{"formula": "YAG (Y3Al5O12)", "sg": "Ia-3d", "xc": "r2SCAN+D3", "isotropic shear modulus [GPa]": 115, "isotropic Young's modulus [GPa]": 287, "isotropic Poisson's ratio": 0.249, "elastic constant C11 [GPa]": 343, "elastic constant C12 [GPa]": 115, "elastic constant C13 [GPa]": 115, "lab value": "shear modulus = 114 GPa (garnet), Young's modulus = 280 GPa (garnet, 300 K), Poisson's ratio = 0.25 (garnet, single crystal, laser rod material), C11 = 332 GPa (garnet, single crystal), C12 = 110.7 GPa (ultrasonic velocities)"}